crystal, symmetry, case, method, remark, result, measured
MnTa2S5, Cmcm, -, r²SCAN+rVV10, -, mean Bader charge on manganese atoms 0.87 e; mean Bader charge on tantalum atoms 1.99 e; mean Bader charge on sulfur atoms -0.97 e, -
VO2F, Cmm2, -, r²SCAN+U, -, net magnetization 0.00 μ_B/atom, -
2H-CuScO2, P63/mmc, -, r²SCAN, -, heat of formation -2.59 eV atom⁻¹, -
MgCd3Te4, Amm2, "Mg_Cd defect, 4e site at (0.5, 0.25, 0.25), most favorable growth conditions for the defect", r²SCAN+rVV10 with HSE06 band edges, -, ΔEf(q = 0) with the Fermi energy at the VBM 0.00 eV, -
BaTa(PO4)2, C2/m, -, r²SCAN, -, modulus of rigidity (G) 31.7 GPa; tensile modulus 81.9 GPa; ν 0.29; density 4.81 g cm⁻³; hydrostatic bulk modulus 57.2 GPa; universal anisotropy index A^U 1.2, -
InCuFe2S4, I-42m, -, GGA-PBEsol, -, length of lattice vector a 5.324 Å; length of lattice vector c 10.58 Å; density 4.632 g cm⁻³; mean distance to the closest neighbouring atom 2.270 Å; minimum first-shell distance around Cu 2.264 Å; longest Cu bond length in the first coordination shell 2.264 Å, -
GdPS4, I41/acd, at 600 K, r²SCAN, -, phonon frequency below which 50% of the heat is carried for a grain size of 100 nm 36 cm^-1; phonon frequency below which 90% of the heat is carried for a grain size of 100 nm 74 cm^-1, -
LiV4OF11, P1, -, r²SCAN+U, -, energy above hull (E_hull) 36 meV per atom; density 3.58 g cm⁻³, -
wurtzite AlN, P63mc, Ti on Al's site next to Y on Al's site, HSE, -, binding energy Eb for (Ti_Al-Y_Al) (q = +1) from Ti_Al (q = +1) + Y_Al (q = 0) (positive means attraction) 0.12 eV; binding energy Eb for (Ti_Al-Y_Al) (q = 0) from Ti_Al (q = 0) + Y_Al (q = 0) (positive means attraction) 0.14 eV; binding energy Eb for (Ti_Al-Y_Al) (q = -1) from Ti_Al (q = -1) + Y_Al (q = 0) (positive means attraction) 0.22 eV, -
AgCu2Zn4, I4/mmm, -, PET-OMAD-S (machine-learned potential), without LO-TO splitting, highest optical phonon frequency at Γ 275 cm^-1, -
parkerite-type Pd3Bi2Se2, -, hole transport, HSE06 with spin–orbit coupling, -, S at carrier concentration 1e+18 cm⁻³ and T = 900 K -10 μV K⁻¹; S at carrier concentration 1e+19 cm⁻³ and T = 900 K -10 μV K⁻¹; S at carrier concentration 1e+20 cm⁻³ and T = 900 K -10 μV K⁻¹; S at carrier concentration 1e+21 cm⁻³ and T = 900 K -16 μV K⁻¹, -
ScPdSi2, Cmcm, -, r²SCAN, -, maximum ρλ over the transport axes 38.6 ×10⁻¹⁶ Ω m², -
Pnnm Pd2B (010)/Pnma YF3 (111) interface, -, -, r²SCAN+rVV10 with HSE06 band edges, this method failed a lab check: a barrier's change between two metals on one substrate, Schottky barrier Φn 4.19 eV; Schottky barrier Φp 6.12 eV, -
ScCr2Al4, I4/mmm, -, r²SCAN, -, mean sphere-integrated spin moment per Cr atom 2.82 Bohr magnetons, -
cubic CaSiO3 perovskite, -, +1.5% biaxial strain parallel to (110), GGA-PBEsol, without LO-TO splitting, highest optical phonon frequency at Γ 717 cm^-1, -
Sr2HfZrO6, Pm, -, r²SCAN, doubtful, reciprocal of the direction-averaged inverse hole effective mass 3.282 m_0, -
film of I41md NbAs (001) on I41/amd YSi2 (001), -, -, r²SCAN+rVV10, -, closest atomic contact across the interface 2.47 Å, -
La2Pd2O5, P42/m, "O vacancy, site 2e at 0 0 0.25", HSE, further charges may be stable, double donor level (+1/+2) above Ev 2.12 eV; double donor level (+1/+2) below Ec 0.75 eV, -
RbNaTiS3, Cmcm, -, r²SCAN+rVV10, -, average Bader volume of Rb 29.9 Å^3; average Bader volume of Na 9.1 Å^3; average Bader volume of Ti 9.6 Å^3; average Bader volume of S 34.9 Å^3, -
KBaSbO4, P4/nmm, -, "HSE06, on r²SCAN+rVV10's cells", -, HSE06 bandgap shift for an in-plane strain of +1% -86 meV, -
LaNi2Ga2, I4/mmm, -, r²SCAN, -, density of states at the Fermi level 0.88 per eV per atom, -
Rb4RhO5, I4, -, r²SCAN shifted to the HSE06 gap, -, long-wavelength limit of the optical refractive index n∞ 2.07; high-frequency dielectric constant 4.27; refractive index at 589 nm 2.51; long-wavelength birefringence 0.310; 589 nm birefringence 0.691; direct-transition absorption onset at α = 1 × 10⁴ cm⁻¹ 2.12 eV, -
Cd3ZnO4, Cmmm, -, r²SCAN, -, calculated smallest direct gap 0.10 eV, "Cd3ZnO4 (alloy, Fm-3m): optical gap 2.8 eV"
η-carbide-type Ti4Ni2O, -, -, "r²SCAN, harmonic", -, "ω_max (r2SCAN) 480 cm^-1; min. cell-doubling phonon freq. (r2SCAN, imaginary as negative) 86 cm^-1; band-edge frequency ratio f_upper/f_lower of the first phononic bandgap calculated with r2SCAN (1 if no gap exists) 1.32; harmonic vibrational heat capacity per unit volume at 298 K calculated with r2SCAN 2.831 MJ/(m³·K)", -
amorphous GeAsTeSe (atomic ratio Ge:As:Te:Se = 24:10:58:8), -, -, r²SCAN+rVV10, a learned potential made the glass, density 5.25 g cm⁻³, -
"InSb0.875As0.125–Al0.0625In0.9375Sb heterointerface, (001) orientation, at the in-plane lattice constant of Al0.0625In0.9375Sb", -, -, HSE06 with spin–orbit coupling, a layer has next to no gap, electron barrier from the first layer into the second layer 0.248 eV; hole barrier from the first layer into the second layer 0.008 eV; calculated Eg(first layer) -0.063 eV; calculated Eg(second layer) 0.193 eV, -
clinoenstatite-type MgGeO3, -, -, r²SCAN, -, hole Fröhlich polaron binding energy 321 meV; binding energy Eb of the Frohlich electron polaron 122 meV, -
Sn2O3, R-3, S_O defect, r²SCAN+rVV10 with HSE06 band edges, -, zero-phonon line for hole capture in charge state -2 2.10 eV; reorganization energy for hole capture by the q = -2 defect 1.04 eV; avg. phonon energy (h⁺ capture at q = -2) 28 meV; lower bound on the electron–phonon coupling strength (Huang–Rhys S) for hole capture at defect charge -2 37.5; PL peak position for radiative hole capture by the -2 charge state 1.06 eV, -
BiBrCl4, C2/c, -, r²SCAN+rVV10, -, electron effective mass 1.80 m_0, -
LaCu2InO4, P-3m1, -, r²SCAN, -, effective mass of holes in the a–b plane 2.4 m_0; effective mass of holes in the c direction 19 m_0, -
C8H20Br2CoN4O4, P21/c, -, r²SCAN+rVV10 shifted to the HSE06 gap, -, refractive index at 589 nm for light polarized at 38° to a 1.57; b-axis refractive index at 589 nm 1.58; n(589 nm) at 38° from c 1.73, -
Au2Ni2TeO6, C2/m, cell parameters taken from Ag2Ni2TeO6, PBEsol+DMFT, -, maximum dynamically screened moment of a d shell in the paramagnetic state 1.854 Bohr magnetons; highest instantaneous on-site magnetic moment of the d electrons 1.899 Bohr magnetons, -